[r2SCAN meta-GGA] Li₂RuTaO₆ [Pc]: magnetic moment = 0.00 μB per atom
[r2SCAN+rVV10] TlCoMn₃O₈ [R3m] (remark: the magnetic order is undecided): site magnetic moment (max.) = 2.52 Bohr magnetons, magnetisation μ0M = 0.19 T, energy change from FM to the most stable non-FM ordering = 0.0 meV per magnetic atom
[r2SCAN+rVV10] Cd₃O₂Cl₂ [P2₁/c]: magnetic moment = 0.00 μB per atom
[rev-vdW-DF2] C [R-3m], at 2 GPa: a = 2.461 angstrom, lattice parameter c = 19.64 angstrom, density ρ = 2.324 g/cc, mean nearest-neighbor separation = 1.421 angstrom, shortest center-to-vertex distance in the C coordination polyhedron = 1.421 angstrom, longest C–X distance (X = first-shell neighbor) = 1.421 angstrom; vs expt.: C (graphite, P63/mmc) at ambient pressure: density 2.22 g/cm³ (293 K)
[r2SCAN meta-GGA] KAsS₂ [P2₁2₁2₁]: magnetic moment = 0.00 μB per atom
[r2SCAN meta-GGA] Sc6ReTe2 [P-62m]: root-mean-square band velocity at EF = 1.84 10⁵ m/s, ωp,max/ωp,min = 1.16
[r2SCAN meta-GGA] Dy₄TiS₆ [C2/m]: lowest principal plasma energy = 2.82 eV, total solar absorptance of a smooth, flat surface = 59 %, visible light transmittance of a film 200 nm thick = 1 %, principal plasma energy ratio ħω_p,mid/ħω_p,max = 0.87
[DFT (PBE)] ErTmPdPt [F4̄3m]: density ρ = 12.78 g/cc, E_compound − E_competing phases = 29 meV/atom, Fermi-level density of states = 0.55 per eV per atom
[PET-OMAD-S (machine-learned potential)] TaRu3 [Pm-3m] (remark: without LO-TO splitting): highest Γ-point phonon frequency = 215 cm^-1
[r2SCAN meta-GGA] Na₆BiTeF [I4mm]: magnetic moment = 0.00 μB per atom
[r2SCAN meta-GGA] La₂Zn₁₇ [R3̄m]: maximum phonon frequency ω_max at the Gamma point (no NAC) = 233 cm^-1, lowest optic-mode frequency ω_opt,min = 72 cm^-1, frequency of La vibrating in phase with its periodic images = 123 cm^-1
[DFT (PBEsol)] KTaO3 [Pm-3m] (remark: doubtful): εs = 227.6; vs expt.: static permittivity 242 (cubic perovskite, 298 K)
[PBE, for the best-conducting or the mean polarisation] Hf2Nb3 [I4/mmm], wavelength: 633, thickness: 10: lowest plasmon resonance energy (max-conductivity or avg. polarization) = 12.41 eV
[r2SCAN meta-GGA] high cristobalite (SiO₂): volume per atom = 16.9 Å^3/atom; vs expt.: volume 15.04 Å³/atom (diffraction)
[r2SCAN+rVV10] Cs2Bi2MnS5 [Pnma]: site magnetic moment (max.) = 4.12 Bohr magnetons, magnetisation μ0M = 0.00 T, energy change from FM to the most stable non-FM ordering = -60 meV per magnetic atom
[DFT (PBE)] rock-salt TaC [Fm-3m], at 2 GPa: N(E) within ~0.2 eV of EF = 0.313 states/eV per atom, mean carrier speed at the Fermi energy = 9.724 10⁵ m/s
[r2SCAN meta-GGA] MoS2: monolayer MoS2 with 3 O and 1 Si added, structure 87abb1: energy referenced to the starting point = -0.54 eV
[HSE06 hybrid DFT] tetragonal MgF₂: calculated lowest direct band-gap energy E_dir = 9.332 eV; vs expt.: band gap 12.4 eV (reflectance)
[DFT (PBEsol)] Mg₃Sb₂ [P3̄m1]: wavenumber of the lowest-lying optical phonon at the Brillouin zone centre (negative if imaginary) = 75.15 cm^-1, lattice thermal conductivity at 300 K, averaged over x, y and z = 1.708 W/(m K), κL perpendicular to c at 300 K = 1.669 W/(m K), c-axis lattice thermal conductivity at 300 K = 1.786 W/(m K), lattice thermal conductivity (κxx + κyy + κzz)/3 at 300 K with one isotope per element = 1.717 W/(m K); vs expt.: thermal conductivity 1.4 W/(m K) (300 K, lattice part, p-type, approximate), thermal conductivity 1.55 W/(m K) (single crystal, in the basal plane, steady state below 300 K), thermal conductivity 2.08 W/(m K) (295 K)
[r2SCAN+rVV10] SrBi₂Te₄ [R3̄m]: magnetic moment = 0.00 μB per atom
[DFT (PBEsol)] ZnCdTe2 [P-4m2]: volume per atom = 31.0 Å^3/atom
[DFT (PBEsol)] NaCl, +0.8% uniaxial strain parallel to [110]: strain energy Es = 0.062 meV/atom, uniaxial tensile stress (negative in compression) = 0.278 GPa
[G0W0 with spin-orbit coupling] orthorhombic SiSe₂ [Ibam]: calculated band-gap energy = 3.50 eV; vs expt.: SiSe2 (phase not stated): band gap 2.4 eV
[r2SCAN] WS₂ doped to 10^20.61 cm⁻³ with niobium and grown at 1100 °C with the anion chemical potential a fraction 0.85 of the way from the anion-poor to the anion-rich limit: log10 of the free hole concentration p in cm⁻³ = 20.61, dopant supersaturation = -0.206 eV
[r2SCAN meta-GGA] SrCaTl₁₄ [P4mm]: magnetic moment = 0.00 μB per atom
[DFT (PBEsol)] ZnO, (0001) in-plane biaxial strain of -2.25%: calculated lowest direct band-gap energy E_dir = 0.684 eV; vs expt.: unstrained ZnO (P63mc): band gap 3.44 eV (0 K)
[r2SCAN meta-GGA] Li₂AgCl₃ [P3̄m1]: E_form = -1.58 eV/atom
[DFT (PBEsol)] wurtzite GaP [P63mc] (remark: doubtful: it includes the strain energy of another functional's geometry): E − EZB = 8.12 meV/atom
[DFT (PBE)] Rb4LiSiO4 [I-4], (310) surface: surface energy = 0.05 J/m2
[r2SCAN+rVV10] BaCu₂ZrSe₄ [C2/m]: density ρ = 5.96 g/cc, E_compound − E_competing phases = -6 meV/atom, cohesive energy (E_coh) = 4.70 eV/atom
[r2SCAN+rVV10] NaMo3Te9 [Cm]: density ρ = 6.28 g/cc, E_compound − E_competing phases = 89 meV/atom, cohesive energy (E_coh) = 3.47 eV/atom, Fermi-level density of states = 0.29 per eV per atom
[r2SCAN meta-GGA] Hf₃Zr₃ReBi₂ [P6̄2m]: volume per atom = 22.5 Å^3/atom